Calculations on IrMgGd2O6 in P21/c, No. 14 with PBEsol+U yield a static dielectric constant of 21. Calculations on a sheet of Ge2S3Se with HSE12 yield a conduction band minimum below the vacuum level of 5.5 eV. With r²SCAN+rVV10, we obtain for BiCuTi in Pmma, No. 51 a net magnetic moment of the monolayer of 0.73 μB per formula unit, a geometric thickness of one layer (without vdW radii) of 6.59 Å, a monolayer strain on release from the crystal of 0.0 %, a layer-to-layer distance in the crystal of 9.93 Å and a minimum interatomic separation between neighbouring layers of 3.89 Å. With TASK, we obtain for Sr2SiGeH12 in R-3m, No. 166 a conduction-band effective mass of 0.35 m_0. Calculations on IrInSr2O6 in Fm-3m, No. 225 with r²SCAN yield an average spin moment ms per Ir site including the moments it induces of 1.98 Bohr magnetons. Calculations on Sc4PdAg2Al in R-3m with r²SCAN yield an imaginary dielectric function ε2 (interband only) at 3 eV of 8.4 and an imaginary dielectric function ε2 (interband only) at 5 eV of 9.1. With r²SCAN+U, we obtain for FeCuLu2O5 in P31m, No. 157 an E(lowest collinear) − E(spin spiral) of 0.0 meV per magnetic atom, a departure from collinearity between the closest mutually rotated neighbouring moments in the spiral of 0.00 ° and a magnitude of the spin-spiral wave vector q of 0 ° per nm. In the lab, AgInSe2 (I-42d) shows a volume of 27.00 Å³/atom (diffraction). With GGA-PBEsol, we obtain for AgInSe2 (silver indium selenide) in R3m, No. 160 a volume per atom of 27 Å³ per atom. With PBEsol+DMFT, we obtain for Rh3Mn2P in P-3m1, No. 164 a computed energy band gap of 0.0 eV. Calculations on W (110) in contact with YVO4 (100) with r²SCAN+rVV10 (remark: the interface didn't stay intact) yield an interfacial separation of 1.26 Å. With r²SCAN+rVV10, we obtain for AgSn4Se8 in R-3m a density of states at the Fermi level with spin-orbit coupling of 0.16 per eV per atom. Calculations on AgCuB2S4 in I-4, No. 82 with HSE yield a computed energy band gap of 2.9 eV. With r²SCAN, we obtain for CuRhTiSi2 in I-4m2, No. 119 (lattice fixed to that of ZrRhCuSi2) a phonon-limited in-plane resistivity ρab at 300 K of 54.01 μΩ·cm, a phonon-limited resistivity along the c axis at 300 K of 44.94 μΩ·cm, a λ of 0.554 and an electron mean free path λ (300 K) of 3.188 nm. With r²SCAN, we obtain for ZrHfCa2N4 in P2/m, No. 10 a computed smallest valence-to-conduction band separation at the same k-point of 0.83 eV and a computed electronic band gap Eg with SOC included of 0.80 eV. Calculations on Sc3As2S in P-3m1, No. 164 with r²SCAN yield a relative increase in electrical resistivity with temperature at 300 K of 0.39 % per K, an electrical resistivity at 77 K of 2.0 μΩ·cm, a lowest 8 nm nanowire resistivity among the three axes at 300 K of 43 μΩ·cm, a current-weighted carrier mean free path ℓ (300 K) of 9.9 nm, a Drude momentum relaxation time at 300 K of 14 fs and an electronic heat conductivity λe at 300 K by the Wiedemann–Franz–Lorenz law of 38 W/m-K. With r²SCAN, we obtain for Rh2Mg3Sr4 in C2/m, No. 12 a number of 4d electrons per rhodium atom in filled states of 9.1 and an EF-referenced center of mass of the occupied Rh 4d partial DOS of -1.78 eV.